AgGaO(SeO$_4$) (C2/c) by DFT-r2SCAN → compression modulus 91 GPa
Mo$_5$Cr intermetallic (Cmmm) by DFT-r2SCAN → shear modulus G 122 GPa, Young modulus 313 GPa, transverse contraction ratio 0.29, volumetric mass density 9.77 g/cm3, bulk modulus 243 GPa, universal anisotropy index A^U 0.27
PbCu$_2$(SeO$_3$)$_2$Br$_2$ (Cmcm) by r2SCAN+U → mean net atomic charge of Pb from Bader analysis 1.37 e, mean net atomic charge of Cu from Bader analysis 1.26 e, mean net atomic charge of Se from Bader analysis 2.07 e, mean net atomic charge of Br from Bader analysis -0.65 e, mean net atomic charge of O from Bader analysis -1.12 e
Ca$_3$Pd$_4$In$_2$ intermetallic (C2/m) by DFT-r2SCAN → real permittivity ε′ at 633 nm -4.7, imaginary dielectric function ε$_2$(633 nm) 7.2
indium aluminum chloride (InAlCl$_6$) (C2), two-dimensional (2D) nanosheet, number of layers: 2 by r2SCAN+rVV10 → surface ionization potential 8.29 eV
molybdenum vanadium selenide (Mo$_2$VSe$_6$) (Cm) by BEEF-vdW → near-Fermi-level density of states (DOS, window half-width ≈ 0.4 eV) 0.376 states/eV per atom, spin polarisation near the Fermi level -10.57 %, highest spin magnetic moment among all atomic sites 0.535 Bohr magnetons
Cd$_3$SeS$_2$ (Fdd2), hydrogen interstitial, growth conditions most conducive to defect formation by r2SCAN+rVV10 with HSE06 band edges (remark: further charges may be stable) → formation energy with the Fermi level at midgap 1.25 eV
Ni3SnSb5 (P2/m) by DFT-r2SCAN → 5s orbital population per Sb atom (occupied states) 1.7, E$_F$-referenced center of mass of the occupied Sb 5s partial DOS -9.45 eV, 5p orbital population per Sb atom (occupied states) 3.3, E$_F$-referenced center of mass of the occupied Sb 5p partial DOS -3.32 eV
tetragonal Ca2FeMoO6 (P4/mmm, No. 123) by vdW-DF → near-Fermi-level density of states (DOS, window half-width ≈ 0.2 eV) 0.260 states/eV per atom, spin polarisation near the Fermi level -46.78 %, highest spin magnetic moment among all atomic sites 3.378 Bohr magnetons [experimental value: Ca2FeMoO6 (P21/c): ordered moment 4 μB (for Fe, neutron diffraction)]
WNi$_3$Ga$_2$ intermetallic (P4/mmm) by DFT-PBEsol → formation enthalpy -0.26 eV per atom
C17H16N4 (Pc) by r2SCAN+rVV10 → mean net atomic charge of C from Bader analysis 0.25 e, mean net atomic charge of H from Bader analysis 0.05 e, mean net atomic charge of N from Bader analysis -1.26 e
indium aluminum nitride (In$_2$AlN$_3$) (Cm), neutral indium vacancy (site 2 of 4), cell size N$_{atoms}$ = 36 by DFT-r2SCAN → avg. 1NN radial relaxation around the defect (+ outward, − inward) 0.193 Å, greatest distance moved by any host atom 0.298 Å
MgSn$_5$ intermetallic (P$\bar{6}$2m), +0.75% uniaxial deformation along [0001] by OFR2 → near-Fermi-level density of states (DOS, window half-width ≈ 0.2 eV) 0.497 states/eV per atom
barium protactinium tantalum oxide (BaPaTaO$_6$) (P$\bar{3}$1c) by r2SCAN shifted to the HSE06 gap + SOC → real part of the refractive index at 589 nm with the electric field perpendicular to c 1.97, n$_c$(589 nm) 1.83
Sc6NiIn2 (P-62m) by DFT-r2SCAN → absolute value of eQV_zz/h at the indium nucleus 330 MHz, highest NQR transition frequency for In 54.9 MHz
Sc4Co3Au (P4/mmm) by DFT-r2SCAN → elastic stiffness C11 182 GPa, elastic stiffness C12 54.4 GPa, elastic stiffness C13 72.6 GPa, elastic stiffness C33 175 GPa, elastic stiffness C44 56.7 GPa, elastic stiffness C66 59.5 GPa
KZn2(BO3)Cl2 (R32) by DFT-r2SCAN → formation enthalpy -2.04 eV per atom
AgCdPS$_4$ (I$\bar{4}$) by DFT-PBEsol → orientationally averaged effective hole mass (harmonic average) 0.742 mₑ, isotropic shear modulus μ (Hill approximation) 12.19 GPa, isotropic Young's modulus in the Voigt–Reuss–Hill (VRH) scheme 32.71 GPa, elastic constant C$_{11}$ 45.37 GPa, elastic constant C$_{12}$ 21.84 GPa
rubidium potassium mercury bromide (RbKHg$_2$Br$_6$) (R3) by r2SCAN+rVV10 → valence-band hole effective mass within the ab plane 0.73 mₑ, m*$_h$,∥c 0.62 mₑ
gallium aluminum oxide (GaAl$_3$O$_6$) (Pna2$_1$) by DFT-HSE06 → average volume per atom 9.2 Å^3/atom
manganese cobalt arsenide (MnCo$_2$As) (I$\bar{4}$m2), (103) surface by DFT-r2SCAN → surface energy σ 1.03 J/m2
Sc2RhAl (P4/mmm) by DFT-r2SCAN → 3d-projected local density of states at the Fermi level per eV per scandium atom 0.54, 4d-projected local density of states at the Fermi level per eV per rhodium atom 0.62, 3p-projected local density of states at the Fermi level per eV per aluminum atom 0.23
IrPdCuGa intermetallic (F$\bar{4}$3m), -2% equibiaxial strain in (001) by DFT-HSE06 (remark: without LO-TO splitting) → ω$_{max}$(Γ) 226 cm-1
triclinic copper tungstate by DFT-r2SCAN → phonon free energy at 50 K 71 meV per atom, phonon free energy at 100 K 70 meV per atom, phonon free energy at 200 K 60 meV per atom, phonon free energy at 298 K 44 meV per atom, phonon free energy at 600 K -41 meV per atom, phonon free energy at 1000 K -207 meV per atom